Computed values

r2SCAN shifted to the HSE06 gap predicts that CaIrF5 [C2/c] has a static refractive index n(0) of 1.58, an electronic part of the relative permittivity (ε_el) of 2.50, a refractive index n (λ = 589 nm) of 1.60, a static electronic birefringence of 0.071, a birefringence at 589 nm of 0.098 and a V_d of 34.
r2SCAN+rVV10 gives Ba4As2Te [I41/amd] a nearest-neighbour Ba–As distance of 3.17 Å and a nearest-neighbour Ba–Te distance of 3.47 Å.
r2SCAN meta-GGA predicts that Ni2HfAs2 [P-3m1] has a formation energy from the elements of -0.6 eV/atom.
r2SCAN meta-GGA gives Cs3Nd2DyO6 [C2/m] (remark: 4f levels left out) a ΔE_hull of 8 meV/atom and a density of 6.65 g/cm^3.
r2SCAN meta-GGA predicts that Ta3CoAl2C [Fd-3m] has a volume per atom of 14 Å3/atom.
r2SCAN+rVV10 gives monoclinic GaAlO3 [C2/m] a modulus of rigidity (G) of 95 GPa and a Young's modulus E of 246 GPa.
r2SCAN+rVV10 gives Ge5SbTe4 [I4/mmm] an electronic density of states at the Fermi level N(E_F) of 0.28 per eV per atom.
r2SCAN meta-GGA predicts that the 119Sn Mössbauer resonance in Y2Ga9Sn [P4/mmm] has a δ(Sn) relative to CaSnO3 or SnO2 of 2.74 mm/s, an electric quadrupole splitting at the tin nucleus of -0.64 mm/s, a Sn-site V_zz of 7.73 ×10²¹ V/m² and a η_Q(Sn) of 0.00.
DFT (PBEsol) gives RhNiCuAl2 [P3m1] (at 3 GPa) a volume per atom of 14 Å3/atom.
r2SCAN with HSE06 band edges predicts that antisite Hf on the Ca sublattice (Hf_Ca) in Ca2Al2Hf2O9 [Pbcn] has a double acceptor level (-1/-2) above E_v of 6.58 eV.
r2SCAN meta-GGA predicts that GdZnGa [P63/mmc] has a modulus of rigidity (G) of 55 GPa and a Young's modulus E of 133 GPa.
a dielectric-dependent hybrid with spin–orbit coupling predicts that AgSbO3/K0.5Na0.5NbO3 on SrTiO3(001) has a band offset VBM(AgSbO3) − VBM(K0.5Na0.5NbO3) of 0.700 eV, a calculated E_g(AgSbO3) of 0.999 eV and a calculated E_g(K0.5Na0.5NbO3) of 3.110 eV.
a learned potential, at 300 K with vibrations, on a structure that the potential relaxed and DFT didn't predicts that MgZnSn2As4 [I-4] has a MLIP atomic volume at room temperature with phonon contributions of 26.10 Å3/atom.
HSE06 hybrid DFT predicts that a (11-20)-oriented RaPbTeO6 surface [P312] (11.0 Å film) has a calculated band gap E_g of 3.2 eV.
r2SCAN+rVV10 gives Zn(0001) on top of Pb-terminated PbTiO3(100) (remark: this method failed its lab check) a work of separation of 0.66 J m⁻², a work of adhesion (limited to the metal's work of cohesion) of 0.66 J m⁻² and an angle of contact of 82 degrees.
r2SCAN+rVV10 predicts that Cs2Ba3Cu2Sb2S10 [C2/m] has a phonon free energy at 50 K of 28 meV/atom, a phonon free energy at 100 K of 22 meV/atom, a phonon free energy at 200 K of -2 meV/atom, a phonon free energy at 298 K of -37 meV/atom, a phonon free energy at 600 K of -187 meV/atom and a phonon free energy at 1000 K of -445 meV/atom.
GW (G0W0 from HSE06) predicts that Cd2In2O5 [R3m] (start: HSE06) has a calculated band gap E_g of 2.2 eV.
r2SCAN meta-GGA predicts that La6Mg5In [Cmmm] has an In-site V_zz of -1.49 ×10²¹ V/m², a η_Q(In) of 0.05, an abs(C_Q) for In of 27.8 MHz and a highest NQR transition frequency for In of 4.63 MHz.
DFT (PBEsol) predicts that CsRbAu2Cl2F4 [Cm] has a speed of sound (shear waves, polycrystal) of 0.835 km s⁻¹ and a Debye temperature from elastic constants of 94.68 K.
r2SCAN meta-GGA predicts that K2Ca(CO3)2 [R-3m] has an average ion-clamped dielectric constant of 2.50, an average total dielectric constant (electronic + ionic) of 6.6, an average polar optical phonon energy ħω_po of 50 meV and a mean energy of the phonon modes ⟨E_ph⟩ of 60 meV.
r2SCAN meta-GGA gives Ca2CuZn3 [Fmmm] a 400–700 nm absorption cross section per volume of a sphere in water in the small-particle limit of 28 μm²/μm³ and a 700–1350 nm absorption cross section per volume of a sphere in water in the small-particle limit of 4.7 μm²/μm³.
r2SCAN+rVV10 predicts that NpPuBr5 [P21/m] has an average electron effective mass of 6.70 m₀.
r2SCAN meta-GGA predicts that SrIrZnGa2 [P4/mmm] has a mean net atomic charge of Sr from Bader analysis of 1.33 e, a mean net atomic charge of Ir from Bader analysis of -1.51 e, a mean net atomic charge of Zn from Bader analysis of 0.07 e and a mean net atomic charge of Ga from Bader analysis of 0.06 e.
r2SCAN+rVV10 with HSE06 band edges gives the tetragonal ZnSnAs2(100)/orthorhombic LaAsTe(001) heterointerface a band offset CBM(ZnSnAs2) − CBM(LaAsTe) of 0.37 eV.
r2SCAN+D3(BJ) predicts that Hf5C [R-3m] has a formation energy from the elements of -0.3 eV/atom.
r2SCAN meta-GGA gives Ta3N2 [P-31m] a formation energy from the elements of -1.1 eV/atom.
r2SCAN+U predicts that CuCo(PO4)2 [P21/m] has a formation energy from the elements of -1.8 eV/atom.
HSE06 hybrid DFT gives CIF3 [Cmce] a calculated minimum direct energy gap of 4.73 eV, a calculated E_g (with SOC) of 4.37 eV and a calculated SOC-corrected minimum direct gap of 4.53 eV.
DD-r2SCANH with spin-orbit coupling predicts that CuPt-ordered GaAs0.5P0.5 has a calculated band gap E_g of 1.8 eV. As measured, GaAs0.5P0.5 (alloy, F-43m) has a band gap of 2.0 eV (300 K).
r2SCAN meta-GGA predicts that Ca2Ag2Zn15 [R-3m] has a nearest-neighbour Zn–Zn distance of 2.56 Å, a nearest-neighbour Ag–Zn distance of 2.72 Å and a nearest-neighbour Ca–Ag distance of 3.06 Å.
r2SCAN meta-GGA gives AcAu3Sc4O12 [Im-3] a density of states effective mass for electrons of 3.0 m₀, a conduction-band effective DOS at room temperature of 1.3e+20 cm^-3, an energy offset of the second conduction band from the first of 0.00 eV, a valence-band hole effective mass of 1.7 m₀, a hole density-of-states effective mass of 8.9 m₀ and a N_v at room temperature of 6.7e+20 cm^-3.
HSE06 hybrid DFT gives Zr2Ag [Immm] a formation energy from the elements of -0.1 eV/atom.